Simulation summary

Calculations on Gd<sub>6</sub>PoO<sub>12</sub> (R-3) with HSE06 yield a calculated band gap E<sub>g</sub> of 2.6 eV.
Calculations on K2NaIrO6 (Fm-3m) with HSE06 yield a calculated band gap E<sub>g</sub> of 1.2 eV.
With HSE06, we obtain for ordered CaGa<sub>0.5</sub>Al<sub>1.5</sub>O<sub>4</sub> (Pm) a calculated band gap E<sub>g</sub> of 6.2 eV.
With DD-r²SCANH, we obtain for ZnSiO3 (Ibam) (+2% uniaxial strain along [001], other dimensions held) a calculated band gap E<sub>g</sub> of 7.6 eV.
With DD-RSH-CAM with spin-orbit coupling, we obtain for Zn4TeSe3 (R3m) a calculated band gap E<sub>g</sub> of 1.7 eV.
With r²SCAN, we obtain for MoNi<sub>2</sub>Si<sub>2</sub> (Cmc2<sub>1</sub>) a calculated band gap E<sub>g</sub> of 0.0 eV.
With r²SCAN, we obtain for Mg30CdZnO32 (P4/mmm) a calculated band gap E<sub>g</sub> of 4.3 eV.
With WC, we obtain for Ta<sub>4</sub>In (I4/m) a calculated band gap E<sub>g</sub> of 0.0 eV.
Calculations on La<sub>3</sub>SnN<sub>2</sub> (I4/mmm) (lattice fixed to that of La<sub>3</sub>SnO<sub>2</sub>) with r²SCAN yield a calculated band gap E<sub>g</sub> of 0.0 eV.
Calculations on Pd<sub>14</sub>AuIn (Amm2) with HSE06 yield a calculated band gap E<sub>g</sub> of 0.0 eV.
With HSE06, we obtain for Zn4PS2I (I-42m) a calculated band gap E<sub>g</sub> of 2.3 eV.
Calculations on Rb<sub>2</sub>BaPa<sub>2</sub>O<sub>7</sub> (I4/mmm) with HSE06 yield a calculated band gap E<sub>g</sub> of 5.0 eV.
Calculations on ScCrVSe<sub>4</sub> (Cm) with HSE06 yield a calculated band gap E<sub>g</sub> of 1.4 eV.
With HSE06, we obtain for Be<sub>3</sub>SiSb<sub>2</sub>Te<sub>2</sub> (P-4m2) a calculated band gap E<sub>g</sub> of 1.5 eV.
With HSE06, we obtain for Cu3AsS4 (I-42m) a calculated band gap E<sub>g</sub> of 0.7 eV. As measured, it has a band gap of 1.2 eV.
With SCAN, we obtain for Ar (Fm-3m) (at 2 GPa) a calculated band gap E<sub>g</sub> of 9.8 eV. In the lab, Ar (solid) at ambient pressure shows a band gap of 14.2 eV (direct).
With r²SCAN, we obtain for rutile VO<sub>2</sub> (P4<sub>2</sub>/mnm) (non-spin-polarized) a calculated band gap E<sub>g</sub> of 0.0 eV. Experimentally, VO2 (P21/c) has a band gap of 0.6 eV (298 K).
Calculations on BaPdSnSi<sub>2</sub> (I4mm) with HSE06 yield a calculated band gap E<sub>g</sub> of 0.0 eV.
Calculations on CdPb<sub>4</sub>S<sub>2</sub>Se<sub>3</sub> (Imm2) (lattice fixed to that of CdHg<sub>4</sub>S<sub>2</sub>Se<sub>3</sub>) with HSE06 yield a calculated band gap E<sub>g</sub> of 0.4 eV.
Calculations on Tl<sub>2</sub>YBiS<sub>4</sub> (Imma) with HSE06 yield a calculated band gap E<sub>g</sub> of 0.0 eV.
Calculations on Tl<sub>2</sub>MoSCl<sub>5</sub> (I4mm) with r²SCAN+U+rVV10 yield a calculated band gap E<sub>g</sub> of 1.3 eV.
Calculations on Al2AsBi (C222) (on the lattice of Al2AsSb) with TPSSh yield a calculated band gap E<sub>g</sub> of 1.3 eV.
Calculations on Y<sub>3</sub>Fe<sub>2</sub>B<sub>2</sub>N<sub>3</sub> (I4/mmm) (non-spin-polarized) with GGA-PBEsol yield a calculated band gap E<sub>g</sub> of 0.0 eV.
Calculations on CaAl<sub>2</sub>Si<sub>3</sub>O<sub>10</sub> (Cc) with HSE06 yield a calculated band gap E<sub>g</sub> of 6.5 eV.
With DD-RSH-CAM with spin-orbit coupling, we obtain for BiAuO2 (R-3m) a calculated band gap E<sub>g</sub> of 1.7 eV.
With HSE06+D3, we obtain for zinc-blende CdSe a calculated band gap E<sub>g</sub> of 1.6 eV. As measured, CdSe (F-43m) has a band gap of 1.7 eV (zincblende, 300 K).
With HISS, we obtain for Tl<sub>2</sub>O<sub>3</sub> (Ia-3) (structure relaxed at the r²SCAN level) a calculated band gap E<sub>g</sub> of 0.9 eV. When Tl2O3 (Ia-3) is measured, the band gap is 1.4 eV.
With r²SCANh, we obtain for MgCd4S3Te2 (I-4m2) a calculated band gap E<sub>g</sub> of 1.9 eV.
Calculations on Ni<sub>8</sub>AgAu (P2/m) with BEEF-vdW yield a calculated band gap E<sub>g</sub> of 0.0 eV.
Calculations on AcPdPtO<sub>6</sub> (P-31c) with r²SCAN yield a calculated band gap E<sub>g</sub> of 0.0 eV.
Calculations on SiF<sub>4</sub> (I-43m) (at 4 GPa) with MVS yield a calculated band gap E<sub>g</sub> of 9.5 eV.
With HSE06, we obtain for K<sub>2</sub>PdBrCl<sub>3</sub> (Amm2) a calculated band gap E<sub>g</sub> of 2.7 eV.